## LuFeC2 (Amm2, Z = 2, polycrystal, powder diffraction)
Experimental results
unit-cell volume: 93.18 Å³

## PdIn (CsCl type, Pm-3m, Z = 1)
Experimental results
unit-cell volume: 33.39 Å³